First-principles data

Q: What does r2SCAN meta-GGA give for tetragonal CaPd2Al4 (P4_2/mnm)?
A: The electric field gradient V_zz at Ca is 0.66 ×10²¹ V/m², the asymmetry parameter η of the Ca EFG tensor is 0.49, the size of the Ca NMR quadrupolar coupling C_Q is 0.651 MHz, the highest Ca NQR frequency is 0.136 MHz, the electric field gradient V_zz at Pd is 4.10 ×10²¹ V/m² and the asymmetry parameter η of the Pd EFG tensor is 0.98.

Q: What does r2SCAN meta-GGA give for crystalline Ru3Ta on a-Al2O3, with 4.5 O/nm² at the interface (remark: a learned potential made the glass)?
A: The metal work function after separation from the dielectric is 5.179 eV and the unrelaxed W_ad is 2.044 J/m².

Task: estimate the r2SCAN meta-GGA result for PrCoAl4 (Pmma).
Answer: B_0 95 GPa

Q: What does a learned potential, Reuss's bound at 300 K, on a structure that the potential relaxed and DFT didn't give for monoclinic Lu2BeO4 (C2/m)?
A: The Reuss-averaged bulk modulus B_R at 300 K (ML potential) is 197.5 GPa.

Q: What does HSE06 hybrid DFT give for orthorhombic Tl2Ba2O5 (Pnma)?
A: The calculated VBM–CBM gap is 1.24 eV.

Q: What does r²SCAN and r²SCAN+rVV10 give for orthorhombic InAsS3 (Pnma)?
A: The low-frequency dielectric constant is 18.8.

Q: What does r2SCAN meta-GGA give for hexagonal NbVCP (P-6m2)?
A: The unscreened Drude plasma energy is 4.10 eV, the lowest of the three principal unscreened plasma energies is 4.04 eV, the energy of the lowest-lying plasmon is 22.37 eV, the solar-weighted absorptance of an optically thick sample is 44 %, the visible light transmission (VLT) through a 10 nm film is 24 % and the width of the hyperbolic frequency range is 0.00 eV.

Q: What does Boltzmann equation in PET-MAD, on a structure that the potential relaxed and DFT didn't give for Mg3ZnO4 (Pm-3m) (temperature: 300)?
A: The direction-averaged lattice thermal conductivity at 300 K from the phonon BTE with a machine-learning interatomic potential is 19.36 W/mK, the largest principal value of the lattice thermal conductivity tensor at 300 K (machine learning interatomic potential, phonon BTE) is 19.36 W/mK, the κ_L along the lowest-κ direction at 300 K (MLIP, BTE) is 19.36 W/mK, the max/min LTC anisotropy at 300 K (MLIP-BTE) is 1.00, the isotopically pure mean κ_L at 300 K (MLIP, BTE) is 20.11 W/mK and the average phonon linewidth as a percentage of frequency at 300 K from a BTE calculation with a machine learning potential (MLP) is 1.70 %.

Task: estimate the r²SCAN+SOC result for cubic triiron silicide (Fm-3m) (-4.5% uniaxial strain along [111]).
Answer: density of states within about 0.2 eV of the Fermi energy 0.688 states/eV per atom, largest atomic spin magnetic moment 2.571 μ_B and maximum absolute m_orb over all atomic sites 0.035 μ_B
When unstrained Fe3Si (D03, Fm-3m) is measured, the ordered moment is 2.3 μB (for Fe, B site, approximate, neutron diffraction).

Q: What does r²SCAN+rVV10 give for tetragonal NH4CsI2 (I4_1/amd)?
A: The 5p-projected electron count per Cs site in the occupied bands is 6.0, the occupied Cs 5p band centre relative to the VBM is -6.74 eV, the 2p-projected electron count per N site in the occupied bands is 4.2, the occupied N 2p band centre relative to the VBM is -8.48 eV, the 1s-projected electron count per H site in the occupied bands is 0.5 and the occupied H 1s band centre relative to the VBM is -8.48 eV.

Task: estimate the r2SCAN meta-GGA result for tetragonal aluminium nitride (P4_2/mnm) (+3% uniaxial strain along [110]).
Answer: calculated direct gap E_g,dir 4.410 eV
Experiment gives AlN (F-43m) a smallest direct gap of 5.93 eV (film, spectroscopic ellipsometry).

Task: estimate the r²SCAN+rVV10 with HSE06 band edges result for the orthorhombic RuAs2(010)/orthorhombic AlInN2(100) [wurtzite (11-20)] interface.
Answer: E_v(film) - E_v(substrate) 1.15 eV and E_c(film) - E_c(substrate) -0.37 eV

Task: estimate the r²SCAN+SOC result for a neutral Nb vacancy (site 1 of 3) in tetragonal Ta2Nb5 (I4/mmm) (35-atom cell, Nb-rich).
Answer: energy of formation 3.00 eV

Task: estimate the r2SCAN meta-GGA result for BeSnAsP (Cc).
Answer: highest phonon frequency ω_max 575 cm-1, highest zone-center longitudinal optical phonon frequency 575 cm-1, DOS-weighted average phonon frequency ω_av 271 cm-1, T_D derived from the average phonon frequency 519 K, largest phonon band gap 119 cm-1 and zero-point energy (ZPE) 50.4 meV atom⁻¹

Task: estimate the r2SCAN meta-GGA result for tetragonal Cu2Au6Ga (P4_2/mnm).
Answer: D(E_F) 0.30 per eV per atom

Task: estimate the r2SCAN meta-GGA result for tetragonal VPd6Sb (P4/mmm).
Answer: magnitude of the V spin magnetic moment with spin-orbit coupling 1.88 μ_B

Task: estimate the r2SCAN meta-GGA result for Ba3VO6 (Cmc21).
Answer: Bader partial charge averaged over Ba sites 1.60 e, Bader partial charge averaged over V sites 2.21 e and Bader partial charge averaged over O sites -1.17 e

Q: What does DFT (PBEsol) give for tetragonal Ca2CdSe2F2 (P-4m2)?
A: The B_0 is 61 GPa.

Task: estimate the r2SCAN meta-GGA result for orthorhombic Tl2AlF5 (Cmcm).
Answer: bulk modulus 29.5 GPa

Task: estimate the GAM result for monoclinic Cs3LaLu2S6 (Cm) (remark: doubtful).
Answer: m_h* (harmonic average over directions) 0.864 m0

Task: estimate the r²SCAN with spin–orbit coupling result for hole transport in rhombohedral ammonium beryllium borate fluoride (R3).
Answer: (PF/τ)_max (300 K) 14 ×10¹⁰ W/(m K² s), (PF/τ)_max (600 K) 21 ×10¹⁰ W/(m K² s) and (PF/τ)_max (900 K) 22 ×10¹⁰ W/(m K² s)

Task: estimate the r²SCAN with spin–orbit coupling result for electrons in pyrite-type OsS2 (Pa-3) (remark: The undoped crystal's own electrons and holes change the coefficient by 10 μV/K or more up to 10¹⁹ per cm³ at 300 K, up to 10¹⁹ at 600 K and up to 10²⁰ at 900 K, and the second set's often at heavier doping and lower temperature too. Those values hang on the gap, and on giving electrons and holes the same relaxation time. r2SCAN usually makes a gap too narrow. HSE06 gives these bands a gap of 0.67 eV).
Answer: maximum PF/τ at 300 K with a Seebeck coefficient of at least 100 μV/K in magnitude 1.8 ×10¹⁰ W/(m K² s)

Task: estimate the r2SCAN meta-GGA result for Li2AgF6 (P42/mnm).
Answer: volumetric mass density 3.89 g/cm³, E_hull (compound itself excluded from the hull) -3 meV atom⁻¹ and cohesive energy of the solid 3.23 eV per atom

Q: What does r²SCAN+rVV10 give for the cubic Cu3Au(100)/triclinic Nb2Se9(001) interface?
A: The minimum distance across the interface d_min is 2.35 Å and the interface dipole Δ is -0.652 eV.

Task: estimate the DFT-LDA result for a neutral Ge-on-Ga antisite in Mn4GaGe3 (R3) (32-atom cell) (remark: doubtful: the pseudopotential, basis or grid may have caused an error).
Answer: net magnetic moment of the simulation cell (spin only) 31.87 μ_B and largest atomic spin magnetic moment 2.283 μ_B

Task: estimate the r²SCAN+rVV10 result for triclinic C6H7N3OS (P-1).
Answer: Bader partial charge averaged over C sites 0.36 e, Bader partial charge averaged over H sites 0.31 e, Bader partial charge averaged over O sites -1.27 e, Bader partial charge averaged over N sites -1.00 e and Bader partial charge averaged over S sites -0.08 e

Task: estimate the r2SCAN meta-GGA result for YWN3 (C2/c).
Answer: percent a-axis strain at 1% volumetric strain 0.36, percentage b-axis strain at 1% volumetric strain 0.54 and % change in c per 1% change in cell volume 0.31

Task: estimate the r2SCAN meta-GGA result for monoclinic La2CuSn3 (Cm).
Answer: mean atoms-in-molecules (AIM) basin volume for La 24.7 Å³, mean atoms-in-molecules (AIM) basin volume for Cu 18.9 Å³ and mean atoms-in-molecules (AIM) basin volume for Sn 30.1 Å³

Q: What does r2SCAN meta-GGA give for rhombohedral In2GaAl2Sb5 (R3m) (at 1 GPa)?
A: The relative volume variation is -1.904 %.

Task: estimate the r2SCAN meta-GGA result for rhombohedral sodium orthotellurate (R-3).
Answer: V/N 12.9 Å3/atom

Task: estimate the r2SCAN meta-GGA result for Sr2Ir3Sn (R-3m).
Answer: elastic constant C11 200 GPa, elastic constant C12 90.0 GPa, elastic constant C13 86.5 GPa, elastic constant C33 216 GPa, elastic constant C44 40.1 GPa and elastic constant C14 4.9 GPa

Task: estimate the r²SCAN+rVV10 shifted to the HSE06 gap result for monoclinic Na2LiY3Se6 (C2/m).
Answer: index of refraction at 589 nm for light polarized perpendicular to the ab-plane 2.43, refractive index for 589 nm light polarised parallel to the a-axis 2.58 and index of refraction for b-polarized light (589 nm) 2.58